Compound, Symmetry, Case, Theory, Remark, Result, experiment
EuPd2P2, #139, -, DFT-r2SCAN, -, color coordinate L* 73; color coordinate a* -2; b* coordinate in CIELAB colour space 7; C* 7, -
Y6Zn2Al3In, #107, -, DFT-PBEsol, -, volume per atom 22.9 Å³/atom, -
SrPtO3, #74, (100)-plane biaxial strain: -2%, DFT-PBEsol, -, softest optical mode frequency at q = 0 (negative if unstable) -74.00 cm^-1, -
Cu2GeO3, Cc, -, DFT-r2SCAN, -, Cu-projected mean phonon frequency 128 cm^-1; Ge-projected mean phonon frequency 274 cm^-1; O-projected mean phonon frequency 451 cm^-1, -
UFe3B2, P6/mmm, "neutral Fe vacancy, 36-atom cell", DFT-PBEsol, -, "avg. 1NN radial relaxation around the defect (+ outward, − inward) -0.181 angstrom; largest displacement magnitude among host-lattice atoms 0.228 angstrom", -
Ba2PuNbO6, #12, -, DFT-r2SCAN, -, me*[010] 0.42 m₀; electron effective mass along c 0.43 m₀; effective electron mass along a* 12 m₀, -
Cs5Tc2N6, #15, -, r²SCAN+rVV10, -, volume per atom 25.4 Å³/atom, -
LaPd2Au4, #139, -, DFT-r2SCAN, -, (Vxx − Vyy)/Vzz at the La site 0.00; electric field gradient (EFG) Vzz at palladium nuclei -3.77 ×10²¹ V/m²; (Vxx − Vyy)/Vzz at the Pd site 0.00, -
InSbSe, Pm, -, perturbation theory (r²SCAN), -, ε∞ used in AMSET 7.8, -
Fm-3m CdO(100) on P-4m2 Ga2AsP(100) [zincblende (110)], -, -, r²SCAN+rVV10 with HSE06 band edges, -, valence-band offset (CdO minus Ga2AsP) -1.69 eV; conduction-band offset (CdO minus Ga2AsP) -2.58 eV, -
PrSmCl3, #12, -, r²SCAN+rVV10 shifted to the HSE06 gap, 4f levels left out, computed absorption threshold measured from the band-gap energy 0.04 eV; direct absorption onset at α = 10 μm⁻¹ 1.36 eV; direct-transition absorption coefficient α(589 nm) 20 per μm; theoretical maximum power conversion efficiency of a 0.5 μm thick solar cell from direct absorption 31.3 %, -
Ca2Cu2ZrS5, C2/m, -, DFT-r2SCAN, -, electric field gradient (EFG) Vzz at calcium nuclei 2.43 ×10²¹ V/m²; (Vxx − Vyy)/Vzz at the Ca site 0.28; size of the Ca NMR quadrupolar coupling CQ 2.39 MHz; highest nuclear quadrupole resonance frequency of calcium 0.509 MHz; electric field gradient (EFG) Vzz at copper nuclei 2.07 ×10²¹ V/m²; (Vxx − Vyy)/Vzz at the Cu site 0.32, -
BaPtCm2O5, #127, -, DFT-r2SCAN, -, electric field gradient (EFG) Vzz at barium nuclei -4.85 ×10²¹ V/m²; (Vxx − Vyy)/Vzz at the Ba site 0.00; size of the Ba NMR quadrupolar coupling CQ 27.7 MHz; highest nuclear quadrupole resonance frequency of barium 13.8 MHz, -
Sc3Cu2Ga2, #71, -, DFT-r2SCAN, -, unscreened Drude plasma energy 3.95 eV; unscreened plasma energy (minimum over polarisation directions) 2.25 eV; lowest bulk plasmon energy 13.65 eV; −Re(ε)/Im(ε) at a wavelength of 633 nm 0.40; solar absorptance of an opaque sample 41 %; visible light transmittance of a 10 nm film 37 %, -
La6SnAs2Se3, #12, -, r²SCAN+rVV10, -, B0 68 GPa, -
Zr(IO3)4, #85, -, r²SCAN+rVV10, -, volume per atom 15.2 Å³/atom, volume = 15.47 Å³/atom (diffraction)